Calculated properties

| formula | space group | system | functional | volume per atom [Å³/atom] | experiment |
|---|---|---|---|---|---|
| ZrPt2In7 | I4/mmm | - | r2SCAN meta-GGA | 22.0 | - |
| zinc monoselenide | P3m1, trigonal | - | DFT (PBEsol) | 22.4 | ZnSe (F-43m): volume = 22.76 Å³/atom (diffraction) |
| VMoAu | C2/m | - | r2SCAN meta-GGA | 15.8 | - |
| cubic perovskite TlNiF<sub>3</sub> | Pm-3m, cubic | -1% equibiaxial strain in (110) | r2SCAN meta-GGA | 13.4 | - |